Computed values

Within r2SCAN meta-GGA, Hf2NbC2N (P3m1) is found to have a cell volume per atom of 11.8 Å^3/atom.
Within r2SCAN+rVV10, InCl (Pnma, #62) is found to have a cell volume per atom of 28.2 Å^3/atom. Experimentally, InCl (P213) has a volume of 29.56 Å³/atom (diffraction).
Cr2F5 (C2/c) was studied in r2SCAN meta-GGA, where its cell volume per atom equals 12.7 Å^3/atom. In the lab, it shows a volume of 12.87 Å³/atom (diffraction).
wurtzite ZnS (P63mc) (+0.8% biaxial strain in the (0001) plane) was studied in DFT (PBEsol), where its cell volume per atom equals 19.4 Å^3/atom. As measured, unstrained ZnS (P63mc) has a volume of 19.81 Å³/atom (diffraction).